Simulation summary

| compound | symmetry | system | experiment | theory | atomic volume [Å³/atom] |
|---|---|---|---|---|---|
| LuBrI2 | P21/m, No. 11 | - | - | r²SCAN+D3(BJ) | 36.8 |
| MnFeRuAl | F-43m, No. 216 | - | - | r²SCAN | 12.9 |
| La3RuZn2 | P4/mmm, No. 123 | - | - | r²SCAN | 25.2 |
| Pb3ZnSeTe3 | Amm2, No. 38 | - | - | GGA-PBEsol | 31.3 |
| Sr2Ir4ZnGe3 | P-4m2 | - | - | r²SCAN | 18.6 |
| Nb3Rh4Cu | Pmma, No. 51 | - | - | r²SCAN | 14.9 |
| Ag2MgSnS4 | I-4 | - | - | r²SCAN | 23.9 |
| antiperovskite Li3SeH | - | - | - | PET-OMat-S+D3(BJ) (machine-learned potential) | 11.2 |
| dithallium oxide | R-3m, No. 166 | - | volume 22.51 Å³/atom (diffraction) | BEEF-vdW | 26.4 |
| Ta3W2AuSb | Cmmm | - | - | r²SCAN | 19.5 |
| antiperovskite Ca3BiN | Pm-3m | - | volume 23.36 Å³/atom (diffraction) | HSE06 | 23.4 |
| Y3Co2Ga | P4/mmm | -0.75% biaxial strain in the (001) plane | - | SevenNet-l3i5 (machine-learned potential) | 20.1 |
| Sr2BiSbO6 | C2/m, No. 12 | - | - | HSE06 | 14.7 |
| NbV4Co | F-43m, No. 216 | - | - | PET-OMat-S (machine-learned potential) | 14.2 |
| V2NiPd6 | Fmmm | - | - | r²SCAN | 14.1 |
| Ti6TaNb | Pmm2 | 1 + 1 superlattice | - | r²SCAN | 17.4 |